First-principles data

SiO2 (C2/c), -4.5% uniaxial strain along [010]
functional: DFT-PBEsol
remark: doubtful
direction-averaged hole mass m<sub>h</sub> (harmonic mean): 3.547 m_e

Al1 Lu1 N2 (I4<sub>1</sub>/amd, no. 141)
functional: DFT-PBE
direction-averaged hole mass m<sub>h</sub> (harmonic mean): 0.400 m_e

Hf2 Ir1 Nb1 O8 (Cmm2, no. 35)
functional: DFT (LDA)
direction-averaged hole mass m<sub>h</sub> (harmonic mean): 1.373 m_e

sphalerite-type cadmium telluride
functional: PW91
direction-averaged hole mass m<sub>h</sub> (harmonic mean): 0.147 m_e
experiment: hole mass = 0.66 m_e (zincblende)

magnesium cyanamide (R-3m, no. 166), under biaxial strain of +2.4% in the (0001) plane
functional: DFT-PBE
remark: doubtful
direction-averaged hole mass m<sub>h</sub> (harmonic mean): 1.287 m_e

In8 S1 Se5 Te2 (Pm, no. 6)
functional: PBE+D3(BJ)
remark: doubtful: the gap is so narrow that the bands may be inverted
direction-averaged hole mass m<sub>h</sub> (harmonic mean): 0.106 m_e

3C-silicon carbide (F-43m, no. 216), uniaxially strained by -2% along [110]
functional: DFT (LDA)
direction-averaged hole mass m<sub>h</sub> (harmonic mean): 0.529 m_e
elastic strain energy: 6.353 meV per atom
uniaxial stress σ (positive in tension): -10.24 GPa
experiment: unstrained SiC (3C, F-43m): hole mass = 0.45 m_e

rock-salt KCl (Fm-3m)
functional: DFT-PBEsol
direction-averaged hole mass m<sub>h</sub> (harmonic mean): 1.589 m_e
Hill-averaged shear modulus G<sub>H</sub>: 10.00 GPa
aggregate Young's modulus Y (VRH): 25.45 GPa
single-crystal elastic constant C11: 43.65 GPa
single-crystal elastic constant C12: 6.14 GPa
single-crystal elastic constant C44: 6.38 GPa
experiment: shear modulus = 9.51 GPa (NaCl structure, polycrystal, 298 K, Voigt-Reuss-Hill average of single-crystal constants, from single-crystal elastic constants), Young's modulus = 24 GPa (single crystal, 298 K, forged), C11 = 39.8 GPa (rock-salt, single crystal, 293 K), C12 = 6.6 GPa (single crystal, 300 K), C44 = 6.2 GPa (rock-salt, single crystal, 293 K)

BeTe (F-43m), +1% uniaxial strain along [111]
functional: mBJ
direction-averaged hole mass m<sub>h</sub> (harmonic mean): 0.326 m_e

Cd2HgS2Se (P3m1)
functional: GLLB-SC
direction-averaged hole mass m<sub>h</sub> (harmonic mean): 0.204 m_e

YScN2 (P3m1), on the lattice of YAlN2
functional: rSCAN
remark: doubtful
direction-averaged hole mass m<sub>h</sub> (harmonic mean): 1.911 m_e

orthorhombic perovskite YGaO<sub>3</sub>
functional: DFT (LDA)
direction-averaged hole mass m<sub>h</sub> (harmonic mean): 1.107 m_e

GaAlP2 (P-4m2), +2% biaxial strain in the (001) plane, other dimensions held
functional: DFT (r2SCAN)
direction-averaged hole mass m<sub>h</sub> (harmonic mean): 0.303 m_e
elastic strain energy: 9.662 meV per atom
average in-plane stress (tensile positive): 3.753 GPa

Ga1 H1 Sn1 Sr1 (P3m1, no. 156)
functional: DFT-PBE
direction-averaged hole mass m<sub>h</sub> (harmonic mean): 0.054 m_e

zinc-blende ZnSe (F-43m, no. 216), uniaxially strained by -2% along [001]
functional: WC
direction-averaged hole mass m<sub>h</sub> (harmonic mean): 0.207 m_e
elastic strain energy: 1.547 meV per atom
uniaxial stress σ (positive in tension): -1.008 GPa
experiment: unstrained ZnSe (zincblende, F-43m): hole mass = 0.6 m_e (300 K)

Al2PSb (P-4m2), +1.5% uniaxial strain along [001]
functional: PBE+D3
direction-averaged hole mass m<sub>h</sub> (harmonic mean): 0.238 m_e